Simulation summary

V4Zn2O9 in P-1 by r²SCAN+U => Curie temperature 140 K, mean field temperature 450 K, Curie Weiss temperature 346 K, magnon bandwidth 320 meV
anatase TiO2 in I41/amd, -0.75% uniaxial strain along [100] by DFT-PBEsol (remark: without LO-TO splitting) => top optical phonon 631 cm-1; vs experiment: unstrained TiO2 (anatase, I41/amd): highest zone-centre phonon = 639 cm⁻¹ (powder, Raman)
GaSe in C2/m by hybrid DFT (HSE06) => calculated least direct gap 2.06 eV, calculated band gap with spin-orbit coupling 2.04 eV; vs experiment: GaSe (2H epsilon layered hexagonal, P-6m2): smallest direct gap = 2.02 eV (300 K, optical absorption); GaSe (hexagonal): band gap = 2.1 eV (300 K, direct)
Y2ZnNiSe5 in R3m by r²SCAN+rVV10 => density 5.19 g/cm³, energy above competing phases 97 meV/atom, cohesive energy 4.58 eV/atom, states at Fermi level 0.19 per eV per atom